Simulation summary

* monoclinic Ca₂FeCuO₄ (C2/m, #12), at 4.5 GPa: HSE06 (remark: doubtful) net magnetic moment 0.00 μB/atom
* monoclinic lithium dysprosium tungstate (LiDyW₂O₈) (P2/c, #13): r2SCAN+rVV10 (remark: 4f moments left out) net magnetic moment 0.00 μB/atom
* orthorhombic TaRhCoPt (Pmmm, #47): LDA net magnetic moment 0.06 μB/atom
* Ni15SnGe4 (P4/mmm): r2SCAN net magnetic moment 0.03 μB/atom
* orthorhombic Hf₃Zn₅ (Cmmm, #65): r2SCAN+rVV10 net magnetic moment 0.00 μB/atom
* monoclinic Rb₁₃K₄CuC₁₈O₁₈N₁₈ (C2, #5): r2SCAN net magnetic moment 0.00 μB/atom
* WSeS (Pnma): r2SCAN+rVV10 net magnetic moment 0.00 μB/atom
* Heusler NbCo₂Al (Fm3̄m, #225), +0.8% biaxial strain in the (001) plane: r2SCAN net magnetic moment 0.50 μB/atom; vs experimental value: unstrained NbCo2Al (Fm-3m): saturation moment per atom 0.3375 μB
* rhombohedral chromium gallium carbide (Cr₂GaC) (R3̄m, #166), (112̄0)-oriented surface, 8.5 Å film: r2SCAN net magnetic moment 0.84 μB/atom
* tetragonal GdNi₂P₂ (I4/mmm, #139): r2SCAN net magnetic moment 0.00 μB/atom
* monoclinic Hg₃(BH₄)₂Te₂ (C2, #5): r2SCAN+rVV10 net magnetic moment 0.00 μB/atom
* monoclinic Pd₂AuBr₆ (C2/m, #12): r2SCAN+rVV10 net magnetic moment 0.00 μB/atom
* monoclinic Ca₃Fe₂W₂O₁₂ (Pm, #6): r2SCAN+U net magnetic moment 0.00 μB/atom
* monoclinic Sc₃ZrO₆ (P2₁/m, #11): r2SCAN+rVV10 net magnetic moment 0.00 μB/atom
* orthorhombic CdAlAsSe (Pmn2₁, #31): r2SCAN net magnetic moment 0.00 μB/atom
* monoclinic VAu₄ (C2/m, #12), -1.6% biaxial strain in the (001) plane: PBEsol net magnetic moment 0.00 μB/atom; vs experimental value: unstrained VAu4 (phase not stated): saturation moment per atom 0.166 μB (4.2 K, at 44 kOe, ordered by annealing under compression)
* Ba2TiO3F (P4/nmm): r2SCAN+U net magnetic moment 0.00 μB/atom
* monoclinic PtInS₄ (C2/m, #12): r2SCAN+rVV10 net magnetic moment 0.00 μB/atom
* rhombohedral LaZr₃N₅ (R3, #146): r2SCAN net magnetic moment 0.00 μB/atom
* C38-type manganese aluminum germanide: LDA net magnetic moment 0.64 μB/atom; vs experimental value: saturation moment per atom 0.567 μB (Cu2Sb type, spontaneous moment)
* tetragonal CuPdO₂ (I4₁/amd, #141): r2SCAN+U net magnetic moment 0.00 μB/atom
* Ir3S8 (R-3): PBEsol net magnetic moment 0.00 μB/atom
* orthorhombic niobium dioxide fluoride (NbO₂F) (Imma, #74): r2SCAN net magnetic moment 0.00 μB/atom
* trigonal Fe₂Co₉Pd (P3m1, #156), +2% uniaxial strain along [0001]: LDA net magnetic moment 1.60 μB/atom